YNi5H [P3m1, No. 156] (element: H) was studied in a learned potential, harmonic, on a structure that the potential relaxed and DFT didn't, where its ω_upper/ω_lower of the lowest phonon gap (MLIP, 1 if none) equals 3.68, its ZPE (MLIP) equals 65.1 meV/atom, its harmonic lattice entropy at 298 K from ML force field phonons equals 198.1 J/(mol K), its hydrogen phonon band centre from a machine-learned interatomic potential equals 1397 cm⁻¹ and its 1D u_rms (H, 298 K, ML potential) equals 0.134 Å. Within PET-OMAD, anharmonic (SCPH), at 300 K (on a structure that the potential relaxed and DFT didn't), CaCuBr3 [R-3c, No. 167] (temperature: 300) is found to have a MLIP-based SCPH volume V at T = 300 K of 28.77 Å³ per atom and a vibrational entropy at 300 K by SCPH in a learned potential of 233.5 J/(mol K). Mg4Ir7Ge6 [Im-3m, No. 229] was studied in a learned potential, quasi-harmonic to first order, at constant pressure, on a structure that the potential relaxed and DFT didn't, where its constant-pressure heat capacity at 300 K from a machine-learning potential equals 405 J/(mol K). In the lab, Tc (P63/mmc) shows a linear thermal expansion coefficient of 8.06 10⁻⁶/K (hcp), a linear thermal expansion coefficient of 8.175 10⁻⁶/K (293 K, selected value quoted from Arblaster), a linear thermal expansion coefficient of 7.06 10⁻⁶/K (hcp, along c) and a heat capacity of 24.27 J/(mol K) (hexagonal). hcp Tc [P63/mmc] was studied in PET-OMAD-S (machine-learned potential), where its lowest ω_opt(Γ) (< 0 if imaginary) equals 129.4 cm⁻¹, its average linear CTE at 300 K equals 8.309 ppm/K, its linear thermal expansion coefficient perpendicular to the c axis at 300 K equals 8.945 ppm/K, its linear thermal expansion coefficient parallel to the c axis at 300 K equals 7.036 ppm/K, its macroscopic Grüneisen parameter at 300 K equals 2.452 and its Cp (300 K) equals 24.07 J/(mol K). SrMgBiH [P3m1, No. 156] (element: Sr) was studied in PBEsol, harmonic, where its upper bound over lower bound of the lowest phononic bandgap from DFT-PBEsol (taken as 1 without a gap) equals 1.45, its harmonic ZPVE at the GGA-PBEsol level equals 51.0 meV/atom, its vibrational entropy at 298 K (PBEsol) equals 137.2 J/(mol K), its average Sr vibrational frequency (PBEsol) equals 86 cm⁻¹, its strontium mean force constant ⟨F⟩ calculated with PBEsol equals 45 N/m and its single-axis r.m.s. vibration amplitude of strontium at 0 K calculated with the PBEsol functional equals 0.0513 Å. Within PET-OMat, anharmonic (SCPH), at 300 K, on a structure that the potential relaxed and DFT didn't, CrThP2O8 [P-1, No. 2] (temperature: 300) is found to have a MLIP-based SCPH volume V at T = 300 K of 12.02 Å³ per atom and a vibrational entropy at 300 K by SCPH in a learned potential of 212 J/(mol K). In the lab, BaO (Fm-3m) shows a linear thermal expansion coefficient of 17.8 10⁻⁶/K (mean), a Grüneisen parameter of 1.631 (rock salt, 298 K), a heat capacity of 47.28 J/(mol K) (rock salt, 298 K) and a standard entropy of 72.1 J/(mol K) (298.15 K, evaluated compilation). Within LDA, rock-salt BaO [Fm-3m, No. 225] is found to have an average linear CTE at 300 K of 12.48 ppm/K, a macroscopic Grüneisen parameter at 300 K of 1.691, a Cp (300 K) of 47.70 J/(mol K) and a 298.15 K entropy of 70.58 J/(mol K). In experiments on LuVO4 (I41/amd), the linear thermal expansion coefficient is 6.34 10⁻⁶/K (zircon, 298 to 1273 K, average over axes, high-temperature XRD). zircon-type LuVO4 [I4_1/amd, No. 141] was studied in PET-OMAD-S (machine-learned potential), where its average linear CTE at 300 K equals 0.703 ppm/K, its macroscopic Grüneisen parameter at 300 K equals 0.091, its Cp (300 K) equals 115.32 J/(mol K) and its 298.15 K entropy equals 134.82 J/(mol K). Within PET-OMAD-S (machine-learned potential), RhAl3 [P-6m2] is found to have a lowest ω_opt(Γ) (< 0 if imaginary) of 115.5 cm⁻¹, an average linear CTE at 300 K of 15.95 ppm/K, a linear thermal expansion coefficient perpendicular to the c axis at 300 K of 17.35 ppm/K, a linear thermal expansion coefficient parallel to the c axis at 300 K of 13.15 ppm/K, a macroscopic Grüneisen parameter at 300 K of 1.838 and a Cp (300 K) of 92.76 J/(mol K). Within PBEsol, Ga2AlP2Sb [I-4m2, No. 119] is found to have a lowest ω_opt(Γ) (< 0 if imaginary) of 62.56 cm⁻¹, an average linear CTE at 300 K of 4.802 ppm/K, a macroscopic Grüneisen parameter at 300 K of 0.637, a Cp (300 K) of 133.92 J/(mol K) and a 298.15 K entropy of 173.76 J/(mol K). Within a learned potential, harmonic, on a structure that the potential relaxed and DFT didn't, RbNaCu2O4 [Cmmm, No. 65] is found to have an ω_upper/ω_lower of the lowest phonon gap (MLIP, 1 if none) of 1.34, a ZPE (MLIP) of 60.9 meV/atom and a harmonic lattice entropy at 298 K from ML force field phonons of 198.4 J/(mol K). Experiment gives PbTe (Fm-3m) a linear thermal expansion coefficient of 20 10⁻⁶/K (rock-salt, 300 K), a Grüneisen parameter of 2 (approximate value), a heat capacity of 50.6 J/(mol K) (cubic, 298 K) and a standard entropy of 110 J/(mol K) (298 K). rock-salt PbTe [Fm-3m, No. 225] was studied in PET-OMAD-S (machine-learned potential), where its average linear CTE at 300 K equals 24.94 ppm/K, its macroscopic Grüneisen parameter at 300 K equals 2.481, its Cp (300 K) equals 52.14 J/(mol K) and its 298.15 K entropy equals 111.06 J/(mol K). TiBe2C2 [P-3m1, No. 164] (element: Be) was studied in r2SCAN+rVV10, harmonic, where its band-edge frequency ratio f_upper/f_lower of the first phononic bandgap calculated with r2SCAN (1 if no gap exists) equals 1, its zero-point energy (r2SCAN) equals 101.8 meV/atom, its vibrational entropy S_vib at 298 K (r2SCAN) equals 44.5 J/(mol K), its harmonic heat capacity CV at 298 K (r2SCAN) equals 72.0 J/(mol K), its r2SCAN Be-projected mean phonon frequency ⟨ω⟩ equals 598 cm⁻¹ and its RMS displacement of Be along one axis at 298 K (r2SCAN) equals 0.065 Å. Within r2SCAN, harmonic, at constant volume, cubic Ca2Si is found to have a harmonic heat capacity CV at 298 K (r2SCAN) of 70.2 J/(mol K). Within PBEsol, quasi-harmonic to first order, at constant pressure, with the electrons' part, if any, Zr5BeSn3 [P6_3/mcm, No. 193] is found to have a molar heat capacity Cp at 300 K using the PBEsol functional of 215.1 J/(mol K). NiTa3S6 [Cm, No. 8] (double counting: fixed, kelvin: 600) was studied in PBEsol+DMFT at 600 K with a fixed double counting, where its magnetic-ion contribution to the states at the poorer edge of the DMFT gap (0 if there is no gap or a wide band sets it) equals 0.0 % and its electronic heat capacity coefficient by DMFT equals 34 mJ/(mol K²).